Li2TaNbO6 in R3, interstitial Na; r2SCAN, against HSE06's band edges; donor CTL below the CB minimum 0.66 eV; depth ΔE of the deepest defect level from the closer of Ec and Ev 0.66 eV
C5H11N2O5P in No. 2; r2SCAN+rVV10; compression modulus 22 GPa
Sr2AuO2Br in R-3m; WC; calculated smallest valence-to-conduction band gap at the same k-point 2.660 eV
Al3As5In4P2 in No. 160; PET-MAD-S 1.6 (machine-learned potential); compression modulus 64 GPa
I41/amd TiO2(112)/P4/nmm SrTiN2(001) stack; r2SCAN+rVV10 with HSE06 band edges; VBO (TiO2 − SrTiN2) -3.12 eV; CBO (TiO2 − SrTiN2) -1.44 eV
Ag2BaF4 in No. 88; DFT-HSE06; ε∞ 2.68; refractive index (RI) 1.64; Δn 0.024; reflectivity below the band gap 0.058; electronic polarizability 10.5 Å³ per formula unit
Ca2Ag3Ga4Al in P-4m2, neutral Al-on-Ca antisite, 30-atom cell; DFT-PBEsol; D(E) averaged from about 0.4 eV below to about 0.4 eV above EF 0.399 states/eV per atom
Gd2O6W in No. 13; DFT-r2SCAN; rigidity modulus 73.2 GPa; E-modulus 190 GPa; negative ratio of transverse to axial strain 0.30; crystal density 8.51 g/cm^3; bulk modulus 156 GPa; universal anisotropy index A^U 0.17
AsRhTi in No. 216; DFT-r2SCAN; average electron effective mass 0.67 m_e
Ge2LaMgZn in No. 119; DFT-r2SCAN; real part ε1 of the complex permittivity for 633 nm light 4.3; absorptive part ε2 of the complex permittivity for 633 nm light 24
CuFe2Pt2 in No. 12; DFT-r2SCAN; N_3d(EF) of Fe in states/(eV·Fe atom) 0.57; N_5d(EF) of Pt in states/(eV·Pt atom) 0.25; N_3d(EF) of Cu in states/(eV·Cu atom) 0.12
chalcostibite copper antimony disulfide, [100] axis strained uniaxially by +1.2%; DFT-r2SCAN; lowest ω_opt(Γ) (< 0 if imaginary) 34.74 cm-1
MgAl2O4 in Cmcm, +1.5% uniaxial strain along [100]; OFR2; calculated smallest valence-to-conduction band gap at the same k-point 5.314 eV
CoHfMnRh in No. 216; DFT-PBEsol (remark: without LO-TO splitting); maximum zone-center phonon frequency (no LO-TO splitting) 212 cm-1
Ga4AlP2As3 in Imm2, +1.2% biaxial strain in the (010) plane; DFT-HSE06 (remark: doubtful); extinction coefficient at 589 nm 0.012
Ir3Li in No. 123; DFT-PBEsol; lowest ω_opt(Γ) (< 0 if imaginary) 110.6 cm-1; ρab (phonon-limited, 300 K) 8.669 μΩ cm; phonon contribution to the c-axis resistivity at 300 K 12.24 μΩ cm; λep 0.333; electron MFP at 300 K 8.195 nm
BiCdRbSe3 in No. 11; r2SCAN+rVV10; calculated band-gap energy 1.8 eV
Sr8As5H in I-4; r2SCAN+rVV10; EFG tensor eigenvalue Vzz for H -0.049 ×10²¹ V/m²; EFG asymmetry (H) 0.00; modulus of the hydrogen nuclear quadrupole coupling e²Qq/h 0.0034 MHz; highest NQR transition frequency for H 0.0025 MHz
LiNiO4Si in No. 62; r2SCAN+U; crystal density 4.00 g/cm^3; energy above the convex hull of competing phases 92 meV atom⁻¹; total density of states (TDOS) at EF 0.08 per eV per atom
B6F2Li2O9 in No. 9, Mg_{Li} defect, 4a site (0.08, 0.25, 0.17), most favorable growth conditions for the defect; r2SCAN with HSE06 band edges; ΔEf(q = +1) with the Fermi energy at the VBM -3.53 eV; ΔEf(q = 0) with the Fermi energy at the VBM 2.80 eV; ΔEf(q = -1) with the Fermi energy at the VBM 7.92 eV; ΔEf(q = -2) with the Fermi energy at the VBM 15.32 eV; ΔEf(q = -3) with the Fermi energy at the VBM 22.48 eV
K2S6Y2Zr in No. 12; DFT-HSE06; calculated band-gap energy 2.8 eV
C14H16N2O8Zn in P-1, (120) surface, ending in HO over H, from the bulk band edges; DFT-HSE06; surface electron affinity (EA) 3.7 eV
F7SbZn in No. 74, mobile holes (h⁺); HSE06 + spin-orbit coupling; maximum S²σ/τ at 300 K 7.9 ×10¹⁰ W/(m K² s); maximum S²σ/τ at 600 K 17 ×10¹⁰ W/(m K² s); maximum S²σ/τ at 900 K 23 ×10¹⁰ W/(m K² s)
In2GeTe in I-42d, carriers: electrons; HSE06 with spin-orbit coupling where it matters, over all directions; average electron effective mass 0.03 m_e
ordered Ba0.5Ca0.5SeO4 in No. 148, temp. 300 K; DFT-r2SCAN; third- to second-order force ratio F3/F2 in percent at classical thermal displacements 16; four-phonon share of heat-carrying phonon scattering in per cent 16; tunnelling contribution as a percentage of thermal conductivity 21
AuSnV6 in No. 200; DFT-r2SCAN; d ln M/d ln V 2.77; bulk modulus 132 GPa
La2N2Se in No. 15; DFT-r2SCAN; electron occupation of the 4p subshell per selenium atom 4.6; DOS-weighted average of E − E_VBM over occupied Se 4p states -3.16 eV
Ca2FeO6Rh in No. 14; r2SCAN+U; atomic volume 11 A^3/atom
Br6GaK in No. 1; r2SCAN+rVV10; E_hull 28 meV atom⁻¹; cohesive energy of the solid 2.59 eV/atom; crystal density 3.64 g/cm^3
half-Heusler CuMgSb in No. 216, +1.5% isotropic strain within the (001) plane; DFT-PBEsol; atomic volume 20 A^3/atom [expt.: unstrained CuMgSb (F-43m): volume 19.55 Å³/atom (diffraction)]
LaIrO3 in Pnma, neutral O vacancy, O-rich; DFT-r2SCAN; energy of formation 3.7 eV
Ba2Ga6PdRh in No. 166; DFT-r2SCAN; ⟨V_Bader⟩(Ba) 27.9 Å^3; ⟨V_Bader⟩(Rh) 22.0 Å^3; ⟨V_Bader⟩(Pd) 24.5 Å^3; ⟨V_Bader⟩(Ga) 20.1 Å^3